Within vdW-DF2, Ti2WZn (space group Fm-3m) is found to have a volume of 17 Å3/atom.
Within r²SCAN, a disordered solid solution of GdAlₓGa₁₋ₓO₃ (x = 0.125) (space group Pnma, orthorhombic) is found to have a volume of 11 Å3/atom.
Within r²SCAN, Co₃Ni (space group Imm2, orthorhombic) is found to have a volume of 11 Å3/atom.
La2TaNbN5 (space group Cmc21) was studied in r²SCAN, where its volume equals 14 Å3/atom.
Ta8Os (space group I4/mmm) was studied in r2SCAN+rVV10, where its volume equals 17 Å3/atom.
FrMnSb (space group P4/nmm) was studied in PBEsol, where its volume equals 33 Å3/atom.
LiBeSc5V2N8 (space group P2/m) was studied in r²SCAN, where its volume equals 10 Å3/atom.
Within r²SCAN, Au₂HPS₄ (space group P1, triclinic) ((001)-plane biaxial strain: +2%) is found to have a volume of 25 Å3/atom.
Within r²SCAN, RuIr2 (space group P-3m1) is found to have a volume of 14 Å3/atom.
Within r2SCAN+rVV10, Ho₅Bi₃ (space group Pnma, orthorhombic) is found to have a volume of 28 Å3/atom.
Within PET-OMat-S (machine-learned potential), Hf₂MnVPt₄ (space group Cmmm, orthorhombic) is found to have a volume of 16 Å3/atom.
YAgPb (space group P6₃/mmc, hexagonal) was studied in PBEsol, where its volume equals 24 Å3/atom.
Within r²SCAN, Pd₄InSe₈ (space group F-43m, cubic) is found to have a volume of 24 Å3/atom.
silver lead pyrophosphate (Ag₂PbP₂O₇) (space group P-1, triclinic) was studied in r²SCAN, where its volume equals 14 Å3/atom. In experiments on Ag2PbP2O7 (P-1), the volume is 14.17 Å³/atom (diffraction).
GaAlBSb₃ (space group C222₁, orthorhombic) was studied in LDA, where its volume equals 24 Å3/atom.
Rb₂CuTaTe₄ (space group Fddd, orthorhombic) was studied in r2SCAN+rVV10, where its volume equals 36 Å3/atom.
CuAu₅Ga₂ (space group I4/mmm, tetragonal) was studied in HSE03, where its volume equals 17 Å3/atom.
Within r²SCAN, RbV₂O₆H (space group C2/c, monoclinic) is found to have a volume of 18 Å3/atom.
Within r2SCAN+D3(BJ)-ATM, Sr2PdPtBi2 (space group Pc) is found to have a volume of 28 Å3/atom.
Cu₅In (space group P-62m, hexagonal) was studied in r²SCAN, where its volume equals 13 Å3/atom.
Within r2SCAN+U, a random alloy of Ta2V0.5Mg0.5O6 (space group P42/mnm) is found to have a volume of 12 Å3/atom.
In3AlN3P (space group P3m1) was studied in r²SCAN, where its volume equals 16 Å3/atom.
HfPdZn (space group P4/mmm, tetragonal) was studied in r²SCAN, where its volume equals 17 Å3/atom.
Y₆P₃TeSe₂ (space group C2/m, monoclinic) was studied in vdW-DF3-opt1, where its volume equals 24 Å3/atom.